rock-salt SnAs (space group Fm-3m) by DFT-PBEsol → isotropically averaged linear thermal expansion coefficient (TEC) at room temperature 16.30 10⁻⁶/K, average Grüneisen parameter at room temperature 2.072, C_p at room temperature 50.66 J/(mol K), S(298.15 K) 84.66 J/(mol K)
chalcopyrite InCuTe₂ by PET-OMAD-S (machine-learned potential) → isotropically averaged linear thermal expansion coefficient (TEC) at room temperature 7.560 10⁻⁶/K, average Grüneisen parameter at room temperature 0.815, C_p at room temperature 97.24 J/(mol K), S(298.15 K) 175.88 J/(mol K) [measured: linear thermal expansion coefficient = 9.29 10⁻⁶/K (300 K, quoted from Novikova), standard entropy = 180.8 J/(mol K) (298 K, integrated from measured Cp, low-temperature calorimetry)]
tetragonal Y₂AsP (space group P4/mmm, no. 123) by PET-OMAD-S (machine-learned potential) → isotropically averaged linear thermal expansion coefficient (TEC) at room temperature 9.246 10⁻⁶/K, average Grüneisen parameter at room temperature 1.294, C_p at room temperature 94.48 J/(mol K), S(298.15 K) 125.44 J/(mol K)
rock-salt LiH by DFT-PBEsol (remark: doubtful) → isotropically averaged linear thermal expansion coefficient (TEC) at room temperature 27.14 10⁻⁶/K, average Grüneisen parameter at room temperature 1.087, C_p at room temperature 27.36 J/(mol K), S(298.15 K) 18.026 J/(mol K) [measured: linear thermal expansion coefficient = 36.1 10⁻⁶/K (NaCl type, 293 K, true coefficient, dilatometry), heat capacity = 27.87 J/(mol K) (298 K), standard entropy = 20 J/(mol K) (298.15 K)]
tetragonal B₂AsN (space group P4̄m2, no. 115) by DFT-PBEsol → isotropically averaged linear thermal expansion coefficient (TEC) at room temperature 5.075 10⁻⁶/K, average Grüneisen parameter at room temperature 1.198, C_p at room temperature 60.04 J/(mol K), S(298.15 K) 43.72 J/(mol K)
monoclinic Cd₄SeS₃ (space group Cm, no. 8) by PET-OMAD-S (machine-learned potential) → isotropically averaged linear thermal expansion coefficient (TEC) at room temperature 3.030 10⁻⁶/K, average Grüneisen parameter at room temperature 0.346, C_p at room temperature 187.52 J/(mol K), S(298.15 K) 306.80 J/(mol K)
trigonal LiMg₂Ag₃ intermetallic (space group P3̄m1, no. 164) by DFT-PBEsol → isotropically averaged linear thermal expansion coefficient (TEC) at room temperature 22.99 10⁻⁶/K, average Grüneisen parameter at room temperature 1.949, C_p at room temperature 146.40 J/(mol K), S(298.15 K) 222.84 J/(mol K)
rhombohedral Al₃Sr₂BaSi₃H₃ (space group R3, no. 146) by PET-OMAD-S (machine-learned potential) → isotropically averaged linear thermal expansion coefficient (TEC) at room temperature 14.89 10⁻⁶/K, average Grüneisen parameter at room temperature 1.313, C_p at room temperature 224.5 J/(mol K), S(298.15 K) 277.9 J/(mol K)